Q: What does r2SCAN+U give for BaV3O8 in P-1?
A: The formation energy per atom is -2.61 eV per atom.

Task: estimate the MS2 result for Mg4Rh2IrAu in R-3m (remark: doubtful: it includes the strain energy of another functional's geometry).
Answer: formation energy per atom -0.44 eV per atom

Q: What does r²SCAN give for Dy4RhIn in F-43m?
A: The formation energy per atom is -0.65 eV per atom.

Q: What does RPA@r2SCAN give for HfTa2CrC3 in R3m?
A: The formation energy per atom is -0.51 eV per atom.

Task: estimate the r²SCAN result for Mo8Ga40C in R-3.
Answer: formation energy per atom -0.05 eV per atom

Task: estimate the r²SCAN result for Li2Ag3PuO6 in C2/m.
Answer: formation energy per atom -1.56 eV per atom

Q: What does PBEsol give for BaSrTi2O6 in Fm-3m?
A: The formation energy per atom is -3.23 eV per atom.

Q: What does r²SCAN give for ordered Hf0.125Zr0.875 in Immm?
A: The formation energy per atom is 0.03 eV per atom.

Q: What does PET-OMat-S (machine-learned potential) give for BaHg2BiSb in P2_1/m?
A: The formation energy per atom is -0.39 eV per atom.

Task: estimate the vdW-DF2 result for A15 Mo3Ge (remark: doubtful: it includes the strain energy of another functional's geometry).
Answer: formation energy per atom 0.15 eV per atom
Measurements on it find a formation enthalpy of -21 kJ/mol.

Q: What does r2SCAN+rVV10 give for Ag2S in P21212?
A: The formation energy per atom is -0.08 eV per atom.
Experimentally, Ag2S (P21/c) has a formation enthalpy of -7.6 kcal/mol (298 K).

Q: What does r2SCAN+rVV10 give for C14H22 in P2_1/c?
A: The formation energy per atom is -0.13 eV per atom.

Q: What does r²SCAN give for Pd7SnSi2 in I4/mmm?
A: The formation energy per atom is -0.62 eV per atom.

Task: estimate the PBEsol result for α-uranium disilicide.
Answer: formation energy per atom -0.31 eV per atom
In the lab, USi2 (I41/amd) shows a formation enthalpy of -128.1 kJ/mol (tellurium reaction calorimetry).

Q: What does SevenNet-0 (machine-learned potential) give for GaAl6Sb4As3 in R3m?
A: The formation energy per atom is -0.29 eV per atom.

Task: estimate the PBEsol result for Fe6CoPt2Ru in P4mm.
Answer: formation energy per atom -0.03 eV per atom